Computed values

* L12 NbIr₃ (100) on a monoclinic B₄C (010) substrate: r2SCAN+rVV10 (remark: this method failed a lab check: work of separation) work of separation 4.51 J m-2
* Rb₃Ag₂SnCl₉ in P3̄m1, No. 164: r2SCAN+rVV10 atomic volume 27.8 Å3/atom
* 3R-Nb₂CS₂: r2SCAN+rVV10 bare conduction-electron plasma energy Ep 3.97 eV, minimum unscreened ħω_p over polarizations 1.82 eV, lowest bulk plasmon energy 22.16 eV, absorptance averaged over the solar spectrum in the opaque limit 54 %, luminous transmittance T_lum for a 10 nm thin film 42 %, hyperbolic spectral bandwidth Δ(ħω) 0.83 eV
* CrTe₂ in P3m1, No. 156: r2SCAN+rVV10 E_exf per unit area 30.0 meV Å⁻², exfoliation energy without dispersion correction 11.9 meV Å⁻²
* YMgTl in P-62m: HSE06+SOC undoped electrical conductivity over relaxation time at 300 K 32 ×10¹⁸ per Ω m s, undoped electrical conductivity over relaxation time at 600 K 34 ×10¹⁸ per Ω m s, undoped electrical conductivity over relaxation time at 900 K 37 ×10¹⁸ per Ω m s
* Sn₂GeO₆ in P4₂/mnm, No. 136, temperature: 300: Boltzmann equation in PET-MAD, on a structure that the potential relaxed and DFT didn't average κL at 300 K (MLIP, BTE) 28.14 W/(m·K), maximum directional lattice thermal conductivity κ_lat at T = 300 K (BTE with MLIP force constants) 29.97 W/(m·K), lattice thermal conductivity along the least conductive direction at 300 K (BTE, machine-learned potential) 27.22 W/(m·K), κph anisotropy ratio (max/min, 300 K, MLFF + BTE) 1.10, average isotopically pure lattice thermal conductivity at 300 K (BTE, machine-learning potential) 29.54 W/(m·K), avg. phonon linewidth/frequency (300 K, BTE, ML potential) 0.92 %
* Rh₂Si in Pnma, No. 62: RPBE lattice parameter along the a axis 5.527 angstrom, lattice constant b 3.975 angstrom, lattice constant c 7.455 angstrom; vs measured: a = 5.41, b = 3.93, c = 7.38 Å (X-ray diffraction, on the paper's own axes)
* Pnma PdSi(011) on R-3m Bi2Se3(0001): r2SCAN+rVV10 smallest cross-interface atomic separation 2.35 angstrom, interface dipole 0.0294 eV
* RbNa₂P(331) surface in Fm3̄m, No. 225: r2SCAN surface formation energy 0.27 J m-2
* Ba₆PtAu₅ in Cmmm, No. 65: r2SCAN E_form -0.77 eV per atom
* Cs2LiAlCl6 in Fm-3m: r2SCAN+D4 ε(0) 18.9
* Rb8As2Te in Immm: r2SCAN+rVV10 average Bader charge of Rb 0.69 e, average Bader charge of As -2.00 e, average Bader charge of Te -1.53 e